| Crystal | Space group | Case | Theory | Remark | Result | observed |
|---|---|---|---|---|---|---|
| Ca6Rh2N (calcium rhodium nitride) | P2_1/c | - | DFT-r2SCAN | - | g(E_F) 0.40 per eV per atom | - |
| C15H15CuNO5 | P2_1 | - | r2SCAN+rVV10 | - | spontaneous magnetization 0.035 T | - |
| Pt2AuB (platinum gold boride) | R3m | - | DFT-r2SCAN | - | unscreened plasma frequency 5.09 eV; rms Fermi velocity ⟨v_F²⟩^(1/2) 7.27 ×10⁵ m/s; product of resistivity and mean free path 14.9 ×10⁻¹⁶ Ω m²; smallest principal plasma frequency 4.40 eV; max. plasma freq. 6.24 eV; ρ × λ (best axis) 11.1 ×10⁻¹⁶ Ω m² | - |
| C20H14ClN | P-1 | - | r2SCAN+rVV10 | - | bulk modulus divided by modulus of rigidity 2.64; compressional wave velocity 3.30 km/s; transverse wave speed c_T 1.66 km/s; average acoustic velocity 1.86 km/s; Debye temperature θ_D 256 K; minimum lattice thermal conductivity κ_min 0.79 W/(m·K) | - |
| Ag2Zn2Ga7 | C2/c | - | DFT-r2SCAN | - | worst-axis resistivity scaling figure of merit ρ_0 × λ 20.8 ×10⁻¹⁶ Ω m² | - |
| LuNbO4 | P2/c | electrons | HSE06+SOC | - | thermoelectric power at 900 K and a carrier density of 1e+18 cm⁻³ -813 μV K⁻¹; thermoelectric power at 900 K and a carrier density of 1e+19 cm⁻³ -614 μV K⁻¹; thermoelectric power at 900 K and a carrier density of 1e+20 cm⁻³ -416 μV K⁻¹; thermoelectric power at 900 K and a carrier density of 1e+21 cm⁻³ -223 μV K⁻¹ | - |
| Pd4Pt2AlIn intermetallic | I4/mmm | - | DFT-r2SCAN | - | mean atomic volume 15.3 Å³/atom | - |
| LaYGaSn intermetallic | Amm2 | - | DFT-r2SCAN | metallic, and in good metals electrons carry most of the heat | carrier thermal conductivity at room temperature according to the Wiedemann–Franz law 11 W/(m·K); bulk modulus divided by modulus of rigidity 1.55; compressional wave velocity 4.40 km/s; transverse wave speed c_T 2.59 km/s; average acoustic velocity 2.87 km/s; Debye temperature θ_D 281 K; minimum lattice thermal conductivity κ_min 0.58 W/(m·K) | - |
| Ba3InO (barium indium oxide) | Pm-3m | - | BEEF-vdW | without LO-TO splitting | highest phonon wavenumber at q = 0 (without LO–TO splitting) 147 cm-1 | - |
| Zr2TiN (zirconium titanium nitride) | Immm | - | DFT-r2SCAN | - | spin polarization of the current (negative for minority spin) 0.00 %; minimum directional plasma frequency 2.72 eV; largest principal plasma frequency 4.56 eV; bulk resistivity times mean free path, ρ_0λ 16.0 10⁻¹⁶ Ω m²; ρλ along the best axis 9.7 10⁻¹⁶ Ω m²; ρλ along the worst axis 24.9 10⁻¹⁶ Ω m² | - |
| AgHgAsS3 | Cc | - | DFT-r2SCAN | signs depend on the cell's orientation | electro-optic coefficient r23 -2.96 pm/V; electro-optic coefficient r31 -2.42 pm/V; electro-optic coefficient r33 2.30 pm/V; electro-optic coefficient r42 -0.95 pm/V | - |
| P63/mmc WS2(0001) on Fm-3m SrF2(111) | - | - | r2SCAN+rVV10 with HSE06 band edges | - | VBO (WS2 relative to SrF2) 4.24 eV; CBO (WS2 relative to SrF2) -3.32 eV | - |
| Mn4Si5O15 | P-1 | - | DFT-HSE06 | - | calculated E_gap 2.47 eV | - |
| Hf2WTiSi4 | Pmm2 | - | DFT (LDA) | - | average DOS within approximately ±0.2 eV of the Fermi level 0.609 states/eV per atom | - |
| trigonal Ag2BaS2 (0001) with a rhombohedral NaErS2 (10-14) overlayer, coincidence cell 3 | - | - | r2SCAN+rVV10 | - | work per unit area to separate the interface into two free surfaces 0.827 J/m²; shortest interatomic distance across the interface 2.54 Å; interfacial dipole energy -0.269 eV | - |
| TlAlGe2O6 | I41/a | - | DFT-HSE06 | - | calculated E_gap 5.73 eV | - |
| Fm-3m Pb(110) on P63mc AlN(11-20) | - | - | r2SCAN+rVV10 | this method failed a lab check: work of separation | work per unit area to separate the interface into two free surfaces 0.628 J/m² | - |
| MnFeCo6 intermetallic | Pmmm | - | PET-OMat-S (machine-learned potential) | - | mean atomic volume 10.3 Å³/atom | - |
| NaGa2PaI8 (sodium gallium protactinium iodide) | P2/m | - | r2SCAN+rVV10 | - | energy above the ground-state hull 86 meV per atom; atomization energy per atom 2.97 eV per atom; mass density 4.81 g/cm^3; E_form (SOC) -0.825 eV per atom | - |
| ScMn2Si2 (scandium manganese silicide) | I4/mmm | - | PBEsol+DMFT | - | maximum long-time d-shell magnetic moment in the paramagnetic phase 1.719 Bohr magnetons; largest instantaneous d-shell magnetic moment 2.466 Bohr magnetons | - |
| Cu2BeSnS4 | I-42m | - | DFT-r2SCAN | - | rms displacement of Be along one axis at 0 K 7.0 pm; rms displacement of Be along one axis at room temperature 9.8 pm; rms displacement of S along one axis at 0 K 4.9 pm; rms displacement of S along one axis at room temperature 8.8 pm; rms displacement of Cu along one axis at 0 K 5.2 pm; rms displacement of Cu along one axis at room temperature 11.7 pm | - |
| La3ScIn12 intermetallic | P4/mmm | - | DFT-r2SCAN | - | modulus of elasticity in shear 28.7 GPa; Young's modulus 73.5 GPa; Poisson's ratio 0.28; mass density 7.33 g/cm^3; hydrostatic bulk modulus 56.0 GPa; A^U 0.07 | - |
| NdCrS3 | Pnma | at 300 K | DFT-r2SCAN | - | percentage ratio of third-order to harmonic forces under classical thermal sampling 15; 100 × τ_4ph⁻¹/τ_total⁻¹ for heat-carrying modes 5; percentage of κ_lat carried by phonon coherences 4 | - |
| CrPdAl2 intermetallic | P4/mmm | - | DFT-r2SCAN | - | g(E_F) 0.25 per eV per atom | - |
| Li4Sr3SnGeN6 | Cm | - | r2SCAN+rVV10 | - | calculated E_gap 2.33 eV | - |
| Hf6WBi2 intermetallic | P-62m | - | DFT-r2SCAN | - | bare conduction-electron plasma energy E_p 2.28 eV; smallest principal Drude plasma energy ħω_p 1.85 eV; lowest plasmon energy ħω_pl 17.73 eV; fraction of incident sunlight absorbed by an opaque specimen 45 %; visible light transmittance of a 10 nm film 22 %; hyperbolic bandwidth 0.00 eV | - |
| TeBr3 | Cm | at 0.5 GPa | HSE06+D3 | - | a-axis length 6.834 Å; b 11.82 Å; c-axis length 7.198 Å; mass density 4.433 g/cm^3; average nearest-neighbor distance ⟨d_NN⟩ 2.615 Å; minimum first-shell distance around Br 2.537 Å | - |
| VNCl4 | P-1 | - | r2SCAN+U+rVV10 | - | E_form -0.69 eV per atom | - |
| Cd2ZnTe3 (cadmium zinc telluride) | Cc | - | r2SCAN+rVV10 | - | mass density 5.76 g/cm^3; decomposition energy ΔE_d (compound minus competing phases) 4 meV per atom; atomization energy per atom 2.48 eV per atom | - |
| Ba2PdAg3Sn4 intermetallic | P-4m2 | - | DFT-r2SCAN | - | mean Ba Bader volume 27.7 Å^3; mean Pd Bader volume 24.4 Å^3; mean Ag Bader volume 24.4 Å^3; mean Sn Bader volume 27.6 Å^3 | - |
| monoclinic TlGaSe2 | C2/c | - | DFT-HSE06 | it relaxed far from the starting structure | a-axis length 10.904 Å; b 10.903 Å; c-axis length 16.028 Å; lattice angle β 100.11 deg | a = 10.772, b = 10.771, c = 15.636 Å (monoclinic layered, literature crystal structure, on the paper's own axes) |
| C6H4F8N2O6 | P-1 | - | PBE0-1/3+SOC | - | calculated minimum direct band gap 8.150 eV | - |